First-principles data

We ran r2SCAN on orthorhombic CuRhZr [Pnma, orthorhombic] and found that its calculated VBM–CBM gap is 0.00 eV.

We ran HSE06 on Sc2BiSe [R-3m] (on the lattice of In2BiSe) and found that its calculated VBM–CBM gap is 0.00 eV.

We ran r2SCAN on cubic CuCoHfSc [F-43m, cubic] and found that its calculated VBM–CBM gap is 0.00 eV.

When monoclinic NdLa2K3O6 [C2/m, monoclinic] is calculated with HSE06 (remark: 4f levels left out), the calculated VBM–CBM gap is 5.20 eV.

We ran HSE06 on CdBr [C2/m] and found that its calculated VBM–CBM gap is 2.90 eV.

When hexagonal Cu2SbTe2 [P63/mmc, hexagonal] is calculated with HSE06, the calculated VBM–CBM gap is 0.00 eV.

We ran HSE06+D3 on orthorhombic tin monosulfide [Pnma, orthorhombic] and found that its calculated VBM–CBM gap is 0.93 eV. When it is measured, the band gap is 1.08 eV (300 K, optical absorption).

We ran r2SCAN+U on NaCrPuO6 [C2/c] and found that its calculated VBM–CBM gap is 1.60 eV.

We ran HSE06 on orthorhombic UCuCa2S5 [Cmc21, orthorhombic] and found that its calculated VBM–CBM gap is 1.55 eV.

When RhSbO4 [Pnc2] is calculated with HSE06, the calculated VBM–CBM gap is 2.45 eV.

When Ba2BiTaO6 [R-3] is calculated with revTPSS, the calculated VBM–CBM gap is 2.55 eV. In experiments on Ba2BiTaO6 (R-3), the band gap is 3.2 eV (film, 40 nm, optical absorption).

When FePd3Ag [Cmcm] is calculated with r2SCAN, the calculated VBM–CBM gap is 0.00 eV.